| Crystal | Symmetry | Theory | Result | observed |
|---|---|---|---|---|
| RhZn2 | I4/mmm | r2SCAN | mass density 9.61 g cm⁻³; cohesion energy 3.17 eV/atom; total DOS at the Fermi energy 0.244 per eV per atom | - |
| SrSnGeSe4 | Cc | r2SCAN+rVV10 | ΔH$_{f}$ -1.0 eV/atom | - |
| KBBF (KBBF) | - | HSE06 | atomic volume 12 Å³ per atom | volume = 11.78 Å³/atom (diffraction) |
| half-Heusler YNiBi | F-43m | GW (G0W0 from PBE) | calculated bandgap energy 0.7 eV | - |
| NaLiN$_{2}$O$_{6}$ | R$\bar{3}$ | PBE | atomic volume 12 Å³ per atom | - |
| OsSe2 | Pnnm | PBE0 | calculated E$_{g}$ (direct) 1.827 eV | - |
| LiSc(CO3)2 | R-3 | r2SCAN | atomic volume 10 Å³ per atom | - |
| Pa$_{2}$MoOs$_{3}$Al$_{8}$ | Cmcm | r2SCAN | mass density 9.51 g cm⁻³; E$_{compound}$ − E$_{competing}$ phases 103 meV/atom; cohesion energy 5.54 eV/atom; total DOS at the Fermi energy 0.62 per eV per atom | - |